{"compound": "MnRu4Al3", "space_group": "Pmmm", "method": "r2SCAN", "ΔE_hull [meV atom⁻¹]": 24, "cohesive energy of the solid [eV/atom]": 5.48, "electronic density of states at the Fermi level N(EF) [per eV per atom]": 0.74, "bare linear specific-heat coefficient γb [mJ/(mol K²)]": 14.00, "theoretical density [g/cm3]": 8.45}
{"compound": "La8P4S3", "space_group": "C2/m", "method": "r2SCAN+rVV10", "ΔE_hull [meV atom⁻¹]": 34, "cohesive energy of the solid [eV/atom]": 5.79, "electronic density of states at the Fermi level N(EF) [per eV per atom]": 0.51, "bare linear specific-heat coefficient γb [mJ/(mol K²)]": 18.1, "theoretical density [g/cm3]": 5.25}
{"compound": "BaAuInO4", "space_group": "Pnna", "method": "PET-MAD, harmonic, on a structure that the potential relaxed and DFT didn't", "ω_upper/ω_lower of the lowest phonon gap (MLIP, 1 if none)": 1.03, "EZP (ML potential) [meV atom⁻¹]": 55.0, "vibrational entropy at 298 K from a machine-learning potential [J/(mol K)]": 176.4}
{"compound": "ErPt2 Laves phase", "method": "r2SCAN", "remark": "4f levels left out", "ΔE_hull [meV atom⁻¹]": 58, "electronic density of states at the Fermi level N(EF) [per eV per atom]": 0.53, "bare linear specific-heat coefficient γb [mJ/(mol K²)]": 3.72, "theoretical density [g/cm3]": 16.87, "formation energy with SOC [eV/atom]": -1.181, "expt.": "formation enthalpy -323.3 kJ/mol (powder, direct synthesis calorimetry)"}
{"compound": "La3ON2", "space_group": "P-3m1", "method": "r2SCAN", "ΔE_hull [meV atom⁻¹]": 0.0, "cohesive energy of the solid [eV/atom]": 6.15, "electronic density of states at the Fermi level N(EF) [per eV per atom]": 0.22, "bare linear specific-heat coefficient γb [mJ/(mol K²)]": 3.06, "theoretical density [g/cm3]": 7.05}
{"compound": "ScCo3C", "space_group": "Pm-3m", "method": "PBEsol", "lowest zone-center optical phonon frequency (negative if imaginary) [cm-1]": 153.9, "average linear CTE at 300 K [10⁻⁶/K]": 7.447, "Grüneisen coefficient at a temperature of 300 K": 1.611, "constant-pressure heat capacity (Cp) at 300 K [J/(mol K)]": 105.65, "S at 298.15 K [J/(mol K)]": 115.50}
{"compound": "defect chalcopyrite CdAl2S4", "space_group": "I-4", "method": "r2SCAN, quasi-harmonic to first order, at constant pressure, with the electrons' part, if any", "r2SCAN isobaric heat capacity at 300 K [J/(mol K)]": 150.5}
{"compound": "SrAg2BS4", "space_group": "I-42m", "method": "r2SCAN", "ΔE_hull [meV atom⁻¹]": 3, "cohesive energy of the solid [eV/atom]": 4.04, "electronic density of states at the Fermi level N(EF) [per eV per atom]": 0.38, "bare linear specific-heat coefficient γb [mJ/(mol K²)]": 7.20, "theoretical density [g/cm3]": 4.70}
{"compound": "CaSb2", "space_group": "Cmcm", "method": "r2SCAN+rVV10", "ΔE_hull [meV atom⁻¹]": 0.0, "cohesive energy of the solid [eV/atom]": 3.33, "electronic density of states at the Fermi level N(EF) [per eV per atom]": 0.22, "bare linear specific-heat coefficient γb [mJ/(mol K²)]": 1.59, "theoretical density [g/cm3]": 5.59, "formation energy with SOC [eV/atom]": -0.732, "expt.": "CaSb2 (P21/m): Sommerfeld coefficient 1.779 mJ/(mol K²) (from 0.55 to 4 K, by heat capacity, on a single crystal)"}
{"compound": "YbAuSb", "space_group": "P63mc", "method": "r2SCAN", "CV,m at 50 K [J/(mol K)]": 46.5, "CV,m at 100 K [J/(mol K)]": 64.8, "CV,m at 200 K [J/(mol K)]": 72.0, "CV,m at 298 K [J/(mol K)]": 73.5, "CV,m at 600 K [J/(mol K)]": 74.4, "CV,m at 1000 K [J/(mol K)]": 74.7}
{"compound": "BaZn(BO3)F", "space_group": "P-6", "method": "r2SCAN", "lattice vibrational entropy at 50 K [J/(mol K)]": 16.8, "lattice vibrational entropy at 100 K [J/(mol K)]": 52.5, "lattice vibrational entropy at 200 K [J/(mol K)]": 114.1, "lattice vibrational entropy at 298 K [J/(mol K)]": 161.0, "lattice vibrational entropy at 600 K [J/(mol K)]": 261.1, "lattice vibrational entropy at 1000 K [J/(mol K)]": 343.0}
{"compound": "CrNiPt", "space_group": "Imm2", "method": "r2SCAN", "ΔE_hull [meV atom⁻¹]": 104, "cohesive energy of the solid [eV/atom]": 4.82, "electronic density of states at the Fermi level N(EF) [per eV per atom]": 0.90, "bare linear specific-heat coefficient γb [mJ/(mol K²)]": 6.36, "theoretical density [g/cm3]": 13.03, "formation energy with SOC [eV/atom]": -0.211}